| compound | symmetry | system | theory | remark | result | experiment |
|---|---|---|---|---|---|---|
| rubidium lutetium telluride (RbLuTe2) | P6_3/mmc, no. 194 | - | BEEF-vdW | - | electron effective mass m* 0.50 m_0 | - |
| thallium silver barium chloride (TlAgBaCl6) | P312, no. 149 | - | r²SCAN+rVV10 | - | barium 5p band centre (filled states only, valence band top at zero) -11.92 eV; 3p orbital population per Cl atom (occupied states) 5.6; chlorine 3p band centre (filled states only, valence band top at zero) -2.53 eV | - |
| barium yttrium iron oxide (Ba2YFe3O8) | P4/mmm, no. 123 | - | r²SCAN+U | - | largest spin magnetic moment in an atom-centered sphere 3.85 μB | ordered moment 3.49 μB (for Fe, 295 K, neutron powder diffraction) |
| intermetallic Ni4CuZn5 | P4/mmm, no. 123 | - | r2SCAN | - | computed band gap E_g 0.00 eV | - |
| intermetallic BaMgIn | Imm2, no. 44 | - | r2SCAN | - | shortest Mg–In distance 3.05 Å; shortest Ba–In distance 3.62 Å; shortest Ba–Mg distance 3.64 Å | - |
| silver indium tin bromide (AgInSn2Br6) | R3, no. 146 | - | r²SCAN+rVV10 | - | mean atomic volume 33.1 Å³/atom | - |
| ErNi4P2 | P42/mnm | (211) surface | RPBE | - | RPBE adsorption energy of O -0.33 eV; RPBE adsorption energy of N 0.41 eV; RPBE adsorption energy difference E_ads(N) − E_ads(O) 0.74 eV | - |
| BaLaCuSe3 | Cmcm | - | r²SCAN + spin-orbit coupling | - | intrinsic thermopower at 900 K -470 μV/K | - |
| YCr(BO3)2 | R-3, no. 148 | - | r²SCAN+U | - | 2p orbital population per O atom (occupied states) 4.9; oxygen 2p band centre (filled states only, valence band top at zero) -3.59 eV | - |
| ZnSnTeO6 | P-31c, no. 163 | - | r2SCAN | - | avg. Bader vol. (Zn) 9.6 Å³; avg. Bader vol. (Sn) 9.9 Å³; avg. Bader vol. (Te) 8.5 Å³; avg. Bader vol. (O) 12.8 Å³ | - |
| zinc telluride (ZnTe) | P6_422, no. 181 | - | r²SCAN + spin-orbit coupling | The undoped crystal's own electrons and holes change the coefficient by 10 μV/K or more up to 10¹⁸ per cm³ at 900 K, and the second set's often at heavier doping and lower temperature too. Those values hang on the gap, and on giving electrons and holes the same relaxation time. r2SCAN usually makes a gap too narrow. HSE06 gives these bands a gap of 1.28 eV | intrinsic Seebeck coefficient along the a axis at 600 K -585 μV/K; intrinsic Seebeck coefficient along the a axis at 900 K -356 μV/K; intrinsic Seebeck coefficient along the c axis at 900 K -39 μV/K | - |
| intermetallic LaY2Al9 | R-3m, no. 166 | - | LDA | - | E_f -0.43 eV atom⁻¹ | - |
| lithium plutonium antimonide (Li3PuSb2) | P-3m1, no. 164 | - | HSE06 | - | computed band gap E_g 0.45 eV | - |
| GaAs(110) [F-43m]/AlInAs2(100) [P-4m2] [zincblende (110)] heterostructure | - | - | r²SCAN+rVV10 with HSE06 band edges | not checked against measurements | E_v(GaAs) - E_v(AlInAs2) 0.18 eV; E_c(GaAs) - E_c(AlInAs2) 0.09 eV | - |
| scheelite-type BaWO4 | I41/a | - | r2SCAN | - | phonon free energy at 50 K 63 meV/atom; phonon free energy at 100 K 60 meV/atom; phonon free energy at 200 K 45 meV/atom; phonon free energy at 298 K 22 meV/atom; phonon free energy at 600 K -85 meV/atom; phonon free energy at 1000 K -281 meV/atom | - |
| AsFCl2 | Cm, no. 8 | at 4 GPa | optB88-vdW | - | electron effective mass m* 0.67 m_0 | - |
| sodium cadmium oxide (Na14Cd2O9) | P-3, no. 147 | Na on the Cd site, in the growth that favours it most | r²SCAN with HSE06 band edges | further charges may be stable | charge-state +1 formation energy (E_F at the VB maximum) 1.27 eV; charge-state -1 formation energy (E_F at the VB maximum) 2.05 eV | - |
| Pnma NiSi(001) on R-3c RhF3(01-12) | - | - | r²SCAN+rVV10 | - | minimum distance across the interface d_min 1.80 Å; interface dipole (ID) -3.17 eV | - |
| Mg3(BO3)2 | Pnnm | F on O's site, site 8h at 0.2 0.7 0.36 | r²SCAN with HSE06 band edges | - | free-to-bound emission linewidth at 300 K (hole capture in charge state -1) 1.08 eV | - |
| Mo2OF8 | C2/m, no. 12 | - | PBEsol+DMFT | - | largest local d moment surviving at long times in the paramagnet 0.701 μB; largest instantaneous d-shell moment m_inst 1.578 μB | - |
| V4WRu | Cmmm | - | r2SCAN | - | vanadium 3d density of states at the Fermi energy per eV per vanadium atom 0.45; tungsten 5d density of states at the Fermi energy per eV per tungsten atom 0.21; ruthenium 4d density of states at the Fermi energy per eV per ruthenium atom 0.18 | - |
| La8Sn3Sb3 | C2 | - | r²SCAN+rVV10 | - | average Bader charge of La 1.33 e; average Bader charge of Sn -1.83 e; average Bader charge of Sb -1.73 e | - |
| intermetallic Mg4AgZn | I422, no. 97 | - | r2SCAN | - | imaginary dielectric function ε_2 (interband only) at 3 eV 4.8; imaginary dielectric function ε_2 (interband only) at 5 eV 1.0 | - |
| strontium yttrium telluride (SrY2Te4) | Cmcm, no. 63 | (110) face, 8.3 Å film | HSE06 | - | conduction band minimum below the vacuum level 3.36 eV | - |